When silver perrhenate (space group Cmcm) is calculated with DFT (r2SCAN), the formation enthalpy is -1.4 eV atom⁻¹. Experiment gives AgReO4 (I41/a) a formation enthalpy of -176 kcal/mol (298 K). We ran DFT (r2SCAN) on GeHPO$_{3}$·H$_{2}$O (space group P1) and found that its formation enthalpy is -1.3 eV atom⁻¹. We ran DFT (r2SCAN) on B2 Gd1 Ir2 (space group Fddd) and found that its formation enthalpy is -0.8 eV atom⁻¹. We ran DFT (r2SCAN) on Cl2 Nb1 O2 Rb1 (space group Amm2) and found that its formation enthalpy is -2.4 eV atom⁻¹. We ran r2SCAN+U on delafossite CuCoO2 (space group R-3m) and found that its formation enthalpy is -1.1 eV atom⁻¹. We ran r2SCAN+rVV10 on Mg1 Na2 Se4 Si1 (space group I$\bar{4}$2m) and found that its formation enthalpy is -1.1 eV atom⁻¹. We ran DFT (r2SCAN) on Be2 Os3 Pt2 Tc1 (space group P4mm) and found that its formation enthalpy is -0.3 eV atom⁻¹. When Lu2SnTe4 (space group Fd-3m) is calculated with r2SCAN+rVV10, the formation enthalpy is -1.1 eV atom⁻¹. We ran r2SCAN+rVV10 on Ba1 Li1 Po3 (space group Cmcm) and found that its formation enthalpy is -1.0 eV atom⁻¹. When Hf1 P1 Rh1 (space group Pnma) is calculated with DFT (r2SCAN), the formation enthalpy is -1.3 eV atom⁻¹. We ran DFT (r2SCAN) on Nowotny–Juza lithium zinc nitride and found that its formation enthalpy is -0.4 eV atom⁻¹. Experiment gives it a formation enthalpy of -137 kJ/mol (powder, high-temperature oxide melt drop solution calorimetry). We ran DFT (PBEsol) on ZrTcP (space group P-62m) and found that its formation enthalpy is -1.2 eV atom⁻¹. We ran r2SCAN+rVV10 on Cr1 I1 Te1 (space group Pmma) and found that its formation enthalpy is -0.5 eV atom⁻¹. When O7 P2 Te1 (space group P2$_{1}$/c) is calculated with r2SCAN+rVV10, the formation enthalpy is -1.9 eV atom⁻¹. As measured, O7 P2 Te1 (phase not stated) has a formation enthalpy of -1925.9 kJ/mol (298 K). When Bi1 Ni3 Se6 (space group R$\bar{3}$) is calculated with DFT (r2SCAN), the formation enthalpy is -0.3 eV atom⁻¹. When orthorhombic Sr2Ge (space group Pnma) is calculated with DFT (PBE), the formation enthalpy is -0.5 eV atom⁻¹. When B1 potassium bromide is calculated with DFT (PBE), the formation enthalpy is -1.8 eV atom⁻¹. Experiment gives it a formation enthalpy of -394 kJ/mol (298 K). We ran r2SCAN+rVV10 on B1 Bi1 F6 (space group P2$_{1}$) and found that its formation enthalpy is -2.8 eV atom⁻¹. We ran DFT (r2SCAN) on ZnBeO2 (space group I-42d) and found that its formation enthalpy is -2.3 eV atom⁻¹. We ran DFT (r2SCAN) on S2 Sc1 Y1 (space group P6$_{3}$/mmc) and found that its formation enthalpy is -2.2 eV atom⁻¹. We ran r2SCAN+U on TiTcO4 (space group P21/c) and found that its formation enthalpy is -2.5 eV atom⁻¹. We ran DFT (PBE) on Hf2 N3 Nb1 (space group P$\bar{3}$m1) (remark: doubtful: it includes the strain energy of another functional's geometry) and found that its formation enthalpy is -1.6 eV atom⁻¹. We ran PBE+D3(BJ) on S3 Te1 V1 W1 (space group Pmn2$_{1}$) and found that its formation enthalpy is -0.7 eV atom⁻¹. When O4 Ta1 V1 (space group I4$_{1}$md) is calculated with r2SCAN+U, the formation enthalpy is -3.0 eV atom⁻¹.